First-principles data

r²SCAN predicts that Cr₃GeC [Pm3̄m, #221] has a maximum on-site magnetic moment of 2.35 Bohr magnetons, a magnetization of 0.00 T, an unsigned degree of spin polarisation at EF of 0.0 % and a FM stabilisation energy against the most favourable competing order of -54 meV per magnetic atom.
GGA-PBE gives GdRh3Si2 [Imma] a maximum on-site magnetic moment of 6.96 Bohr magnetons, a magnetization of 0.85 T, an unsigned degree of spin polarisation at EF of 5 % and a FM stabilisation energy against the most favourable competing order of 3 meV per magnetic atom.
r2SCAN+U gives nickel trifluoride [P2/m, #10] a maximum on-site magnetic moment of 1.35 Bohr magnetons, a magnetization of 0.21 T, an unsigned degree of spin polarisation at EF of 100 % and a FM stabilisation energy against the most favourable competing order of 20 meV per magnetic atom.
GGA-PBE gives FeCoSb₄ (iron cobalt antimonide) [C2/m, #12] a maximum on-site magnetic moment of 0.99 Bohr magnetons, a magnetization of 0.00 T, an unsigned degree of spin polarisation at EF of 0.0 % and a FM stabilisation energy against the most favourable competing order of -3 meV per magnetic atom.
r2SCAN+rVV10 predicts that Rb₅Sc₃Mo₂S₁₀ (rubidium scandium molybdenum sulfide) [C2/m, #12] has a maximum on-site magnetic moment of 1.97 Bohr magnetons, a magnetization of 0.00 T and a FM stabilisation energy against the most favourable competing order of -26 meV per magnetic atom.
r2SCAN+rVV10 gives KNb₂S₄ (potassium niobium sulfide) [P6̄m2, #187] a maximum on-site magnetic moment of 0.13 Bohr magnetons and an unsigned degree of spin polarisation at EF of 41 %.
r2SCAN+U gives AgMo₃O₆(PO₄)₂ [P2₁/m, #11] a maximum on-site magnetic moment of 0.41 Bohr magnetons, a magnetization of 0.00 T and a FM stabilisation energy against the most favourable competing order of -1 meV per magnetic atom.
r²SCAN gives intermetallic MnGa₄ [Im3̄m, #229] a maximum on-site magnetic moment of 1.90 Bohr magnetons, a magnetization of 0.00 T, an unsigned degree of spin polarisation at EF of 0.0 % and a FM stabilisation energy against the most favourable competing order of -148 meV per magnetic atom. In the lab, it shows an ordered moment of 0.8 μB (for Mn, at 1.5 K, by neutron powder diffraction, on a polycrystal).
r²SCAN gives Na₂FeAgAs₂ (sodium iron silver arsenide) [P4̄m2, #115] a maximum on-site magnetic moment of 3.34 Bohr magnetons, a magnetization of 0.00 T and a FM stabilisation energy against the most favourable competing order of -252 meV per magnetic atom.
r²SCAN gives NaGdHg₂O₄ (sodium gadolinium mercury oxide) [C2/c, #15] a maximum on-site magnetic moment of 6.84 Bohr magnetons, a magnetization of 0.00 T and a FM stabilisation energy against the most favourable competing order of -2 meV per magnetic atom.
r2SCAN+U predicts that KCoIO₆ [C2/c, #15] (remark: the magnetic order is undecided) has a maximum on-site magnetic moment of 0.93 Bohr magnetons, a magnetization of 0.09 T and a FM stabilisation energy against the most favourable competing order of 0.0 meV per magnetic atom.
r2SCAN+U gives manganese ferrite [Imma, #74] a maximum on-site magnetic moment of 4.24 Bohr magnetons and a magnetization of 2.21 T. Experiment gives MnFe2O4 (spinel, Fd-3m) an ordered moment of 4.6 μB (powder, for Mn, 4.2 K, mean over tetrahedral A site, about 81% Mn, rest Fe, neutron diffraction) and a saturation magnetisation of 0.503 T (293 K).